First-principles data

Calculations on nickel(II) orthosilicate spinel with rSCAN yield a calculated band gap of 2.2 eV.
Experiment gives GeO2 (rutile, P42/mnm) a band gap of 4.6 eV (single crystal, spectroscopic ellipsometry). Calculations on germanium oxide (space group No. 82) with GW (G0W0@r2SCAN) yield a calculated band gap of 6.8 eV.